Calculated properties

With r2SCAN meta-GGA, we obtain for SrBi₂Sc₂O₇ [R32, rhombohedral] a frequency of the lowest Γ-point optical mode (negative values denote imaginary frequencies) of -32.03 1/cm, a direction-averaged optical dielectric constant of 3.578, a zero-frequency electronic refractive index (directional average) of 1.891 and a birefringence (ne − no) of -0.136. Calculations on NaFeInF₆ [P4₂nm, tetragonal] with r2SCAN+U yield an electric field gradient Vzz at Na of -0.78 ×10²¹ V/m², an electric field gradient asymmetry η at the sodium nucleus of 0.85, a magnitude of e²qQ/h at the Na site of 1.95 MHz, a position of the highest-frequency peak in the sodium NQR spectrum of 1.09 MHz, an electric field gradient Vzz at Fe of 19.1 ×10²¹ V/m² and an electric field gradient asymmetry η at the iron nucleus of 0.20. Calculations on ZnTiV(PO₄)₃ [Cc, monoclinic] with r2SCAN+U yield an atomic volume of 12.1 Å³/atom. Calculations on LiC₅H₃O₂N₄·2H₂O [P1, triclinic] with r2SCAN+rVV10 and r2SCAN (remark: signs depend on the cell's orientation) yield a piezoelectric stress constant (e21) of 0.06 C/m2, a piezoelectric stress constant (e22) of 0.03 C/m2, a piezoelectric stress constant (e23) of -0.19 C/m2, a piezoelectric stress constant (e24) of -0.01 C/m2, a piezoelectric stress constant (e25) of 0.10 C/m2 and a piezoelectric stress constant (e26) of -0.17 C/m2. With LC-ωPBE, we obtain for Li₂In₂SiS₆ [Cc, monoclinic] (on the r2SCAN structure) a calculated Eg (direct) of 8.31 eV. In the lab, it shows a band gap of 3.61 eV (powder). With MACE-MPA-0 (machine-learned potential), we obtain for CdZn₂SeTe₂ [P3m1, trigonal] (+0.75% uniaxial strain along [11-20]) an E_strained − E_unstrained of 0.240 meV per atom and a longitudinal stress in uniaxial tension (+) or compression (−) of 0.339 GPa. Calculations on Y4ScIr5 [P4/mmm] with r2SCAN meta-GGA yield a spectral width of the hyperbolic regime of 0.00 eV and a mean imaginary part of the interband dielectric function from 800 to 2500 nm of 47. With WC, we obtain for Y₂BiO₂ [I4/mmm, tetragonal] an electronic density of states near the Fermi level (within about 0.2 eV) of 0.121 states/eV per atom. Calculations on TaSiAs [P4/nmm, tetragonal] with r2SCAN+rVV10 yield a net magnetization of 0.00 Bohr magnetons per atom. With r2SCAN meta-GGA, we obtain for Ba2Ag7Zn2 [C2/m] a CIELAB lightness L* of 86, a CIE 1976 a* coordinate of 0.00, a CIE b* of 7 and a chroma C* of 7. Calculations on Ba₂Ni [P4₂/mnm, tetragonal] with r2SCAN meta-GGA yield a real relative permittivity (n² − k²) at 633 nm of -4.6 and an ε2 at 633 nm of 14. With r2SCAN meta-GGA, we obtain for cubic perovskite CsCdF₃ (at 300 K) a percentage ratio of third-order to harmonic forces under classical thermal sampling of 27, a percentage contribution of four-phonon processes to the scattering of heat-carrying phonons of 18 and a percent of lattice heat conduction due to interband phonon tunneling of 13. Calculations on La₂CoSb₄ [P4̄m2, tetragonal] with r2SCAN meta-GGA yield a net magnetization of 0.00 Bohr magnetons per atom. With HSE06 hybrid DFT, we obtain for Sr₂ZrGeO₆ [Fm3̄m, cubic] a calculated band-gap energy of 5.93 eV. Calculations on Y3CuAl2 [P4/mmm] with r2SCAN meta-GGA yield a density of electronic states at εF of 0.57 per eV per atom. Calculations on TiMn₂Cd [P4/mmm, tetragonal] with MACE-MPA-0 (machine-learned potential) yield a bulk modulus B of 100 GPa.